DFT results

We ran HSE06 on fcc gold (uniaxially strained by +1.2% along [110]) and found that its calculated energy band gap is 0.0 eV. In the lab, unstrained Au (Fm-3m) shows a band gap of 0 eV (a metal, no gap).
When a (010) slab of MnFeB [No. 63] is calculated with r²SCAN, the vacuum work function is 3.8 eV.
When a neutral O vacancy in scandium tellurate (Sc₂TeO₆) [No. 150] is calculated with r²SCAN, the M_tot(with vacancy) − M_tot(pristine) is 0.00 μ_B.
We ran G0W0+BSE on SrAuF₅ [No. 2] and found that its lowest direct exciton binding energy is 4.283 eV and its index of refraction n at a wavelength of 589 nm accounting for electron-hole attraction is 1.490.
We ran r2SCAN+U on Co₂(SeO₃)F₂ [No. 62] (600 K) and found that its 100 × F_cubic/F_harmonic at classical thermal displacements is 24, its percentage contribution of four-phonon processes to the scattering of heat-carrying phonons is 11 and its wave-like tunneling share of κL in percent is 23.
We ran Boltzmann equation in r2SCAN on SrBe₃O₄ [No. 190] and found that its wave-like tunneling fraction of the lattice thermal conductivity at room temperature calculated with r2SCAN is 5.13 %, its lattice thermal conductivity anisotropy ratio κ_max/κ_min at room temperature (BTE, r2SCAN) is 1.05, its lattice thermal conductivity along the least conductive direction at room temperature (BTE, r2SCAN) is 9.04 W/m·K, its mode-averaged phonon linewidth normalized by frequency at room temperature with the r2SCAN meta-GGA is 1.8 % and its directionally averaged lattice thermal conductivity κL at room temperature from the r2SCAN phonon BTE is 9.31 W/m·K.
When In vacancy in Ag2In2SeS3 [C2] (in the growth that favours it most) is calculated with r2SCAN+rVV10 with HSE06 band edges (remark: further charges may be stable), the E_f(q = +3, EF = E_VBM) is 2.34 eV, the E_f(q = +2, EF = E_VBM) is 2.23 eV, the E_f(q = +1, EF = E_VBM) is 2.28 eV and the E_f(q = -1, EF = E_VBM) is 3.17 eV.
When Pd3FeZn2 [P4/mmm] is calculated with MS-B86bl, the E_form is -0.4 eV per atom.